First-principles data

PBEsol run on rock salt YS [Fm-3m] finished: bulk modulus B_0 = 104 GPa; vs experimental value: bulk modulus = 93 GPa (powder, high-pressure energy-dispersive XRD)
r2SCAN+rVV10 run on As2 Pt1 Si2 [Cc] finished: bulk modulus B_0 = 124 GPa
PBEsol run on Al1 As1, (001)-plane biaxial strain: -2.25% finished: bulk modulus B_0 = 79 GPa; vs experimental value: unstrained Al1 As1 (F-43m): bulk modulus = 74 GPa (X-ray diffraction in a diamond anvil cell)
r2SCAN run on Cr1 Si4 Ti5 [P4/m], spin-restricted finished: bulk modulus B_0 = 162 GPa
PET-OMAD-S (machine-learned potential) run on C1 N1 Ta1 Ti1 [P4/mmm] finished: bulk modulus B_0 = 289 GPa
PBEsol run on ordered In0.5Ga0.5N [P-4m2] finished: bulk modulus B_0 = 159 GPa
r2SCAN run on Au1 Cu1 In2 [P-3m1] finished: bulk modulus B_0 = 85 GPa
PBEsol run on N1 S3 Sc4 [Pm-3m] finished: bulk modulus B_0 = 127 GPa
r2SCAN+rVV10 run on Au1 Cs3 Ge2 Pb2 [Pmmn] finished: bulk modulus B_0 = 18 GPa
PET-OMAD-S (machine-learned potential) run on Ga1 In2 Sb3 [I-4m2] finished: bulk modulus B_0 = 44 GPa
r2SCAN run on ReCoIr6 [P4/nmm] finished: bulk modulus B_0 = 348 GPa
PET-OMAD-S (machine-learned potential) run on Br1 H1 Sr1 [P4/nmm] finished: bulk modulus B_0 = 36 GPa
PET-OMAD-S (machine-learned potential) run on In4P3Bi [I-42m] finished: bulk modulus B_0 = 53 GPa
PET-OMAD-S (machine-learned potential) run on half-Heusler MgNiSb finished: bulk modulus B_0 = 88 GPa
r2SCAN run on Re3Os [Pm-3n] finished: bulk modulus B_0 = 388 GPa
PET-OMat-S (machine-learned potential) run on Co1 Cu1 In2 [Fm-3m] finished: bulk modulus B_0 = 101 GPa